Values from experiment

| compound | unit cell volume, measured |
|---|---|
| ZnCl2 (I-42d, 12 atoms per cell, powder, X-ray diffraction) | 301 Å³, or 25.08 Å³ per atom |
| Rh3Al (Cu3Au type, Pm-3m, 4 atoms per cell) | 55.22 Å³, or 13.80 Å³ per atom |
| FeH12C4Cl2O4 (P21/c, 46 atoms per cell, 100 K, diffraction) | 460.2 Å³, or 10.00 Å³ per atom |
| Ba3InRu2O9 (P63/mmc, 30 atoms per cell, diffraction) | 423.4 Å³, or 14.11 Å³ per atom |
| Ta2Ni (I4/mcm, 12 atoms per cell, diffraction) | 188.2 Å³, or 15.69 Å³ per atom |
| NbO2 (tetragonal, distorted rutile superstructure, I41/a, 96 atoms per cell, X-ray diffraction) | 1125 Å³, or 11.72 Å³ per atom |
| CsGdZnS3 (Cmcm, Z = 4) | 647.6 Å³, or 26.98 Å³ per atom |
| K2SiF6 (J1_1 (K2PtCl6 type), Fm-3m, Z = 4, diffraction) | 549.4 Å³, or 15.26 Å³ per atom |
| K3NiO2 (P41212, Z = 4, single crystal, 50 K, single-crystal X-ray diffraction) | 500.3 Å³, or 20.85 Å³ per atom |
| LaAlO3 (cubic perovskite, Pm-3m, 5 atoms per cell) | 54.48 Å³, or 10.90 Å³ per atom |
| K2SO4 (hexagonal, P63mc, Z = 2, high-temperature phase above 583 C) | 243.4 Å³, or 17.39 Å³ per atom |
| Lu3Ge3Ir2 (Cmcm, Z = 4, diffraction) | 608 Å³, or 19.00 Å³ per atom |